Simulation summary

crystal; space group; system; theory; volume [Å³/atom]; experiment
tetragonal YRu₂P₂; I4/mmm, #139; -; DFT-PBEsol; 15; -
Li2MgH4; I4/mmm; -; r2SCAN+rVV10; 10; -
breithauptite (NiSb); P63/mmc; -; DFT-PBE; 18; volume 17.28 Å³/atom (diffraction)
tetragonal KCu₂Te₂; I4/mmm, #139; -; r2SCAN+rVV10; 25; -
cubic ordered LiZnAs₀.₂₅P₀.₇₅; P4̄3m, #215; -; PET-OMAD-S (machine-learned potential); 16; -
rhombohedral rhenium trichloride; R32, #155; -; r2SCAN+rVV10; 28; ReCl3 (R-3m): volume 26.13 Å³/atom (diffraction)
tetragonal barium copper sulfur fluoride; P4/nmm, #129; -; DFT (LDA); 18; -
tetragonal ordered Sc₀.₅Al₀.₅N; P4̄m2, #115; -; PET-MAD-S 1.6+D3(BJ) (machine-learned potential); 12; -
KTh2Nb3O12; Cmc21; -; DFT (r2SCAN); 14; -
tetragonal calcium magnesium oxide; P4/mmm, #123; -; PET-OMAD-S (machine-learned potential); 12; -
cubic HfFeH₆; F4̄3m, #216; -; DFT (r2SCAN); 7; -
delafossite ScCuO2; R-3m; -; DFT (LDA); 12; volume 12.75 Å³/atom (diffraction)
rock-salt TiN; Fm-3m; -2% uniaxial strain along [111]; MEAM (force field); 9; unstrained TiN (Fm-3m): volume 9.49 Å³/atom (diffraction)
hexagonal Ta₃GaB₄; P6̄m2, #187; -; DFT (r2SCAN); 11; -
orthorhombic SrCaSn; Pnma, #62; -; hybrid DFT (HSE06); 35; volume 35.12 Å³/atom (diffraction)
triclinic Lu₃TaO₄N₂; P1, #1; -; hybrid DFT (HSE06); 14; -
rhombohedral boron trifluoride; R3̄c, #167; -; r2SCAN+D4; 12; BF3 (P-1): volume 14.54 Å³/atom (diffraction)
TlCu4Ga3Cl16; C222; -; PBE0; 28; -
monoclinic CaMn₂O₄; P2₁/m, #11; -; r2SCAN+U+rVV10; 11; CaMn2O4 (Pbcm): volume 10.82 Å³/atom (20 K, diffraction)
cubic Ti₄C₃N; Pm3̄m, #221; -; PET-OMAD-S (machine-learned potential); 10; -
trigonal ordered TlBa₀.₅Ca₀.₅PO₄; P3̄m1, #164; -; hybrid DFT (HSE06); 15; -
tetragonal ordered In₀.₇₅Al₀.₂₅P; P4̄m2, #115; -; DFT (r2SCAN); 24; -
rhombohedral ordered Ga₀.₅Al₀.₅N; R3m, #160; (0001)-plane biaxial strain: +0.8%; DFT (r2SCAN); 11; -
cubic ThNiPb; F4̄3m, #216; -; DFT (r2SCAN); 24; -
rhombohedral ordered Sn₀.₁Si₀.₄Ge₀.₅; R3m, #160; uniaxial [0001] strain of +0.8%; DFT-PBEsol; 23; -
cubic ordered Zn₀.₂₅Cd₀.₇₅O; Pm3̄m, #221; -; DFT-PBE; 13; -
orthorhombic ThSn₂; Cmcm, #63; -; DFT (r2SCAN); 29; volume 27.79 Å³/atom (diffraction)
rhombohedral AgScS₂; R3m, #160; spin-paired calculation; DFT (r2SCAN); 21; -
orthorhombic calcium selenite; Pnma, #62; -; DFT-PBE; 15; -
rhombohedral TaTi₂B₆; R3̄m, #166; -; DFT-PBE; 9; -
B1 lanthanum monotelluride; -; -; PET-OMAD-S (machine-learned potential); 33; volume 33.22 Å³/atom (diffraction)
CaHgO2; P63/mmc; -; DFT (r2SCAN); 17; -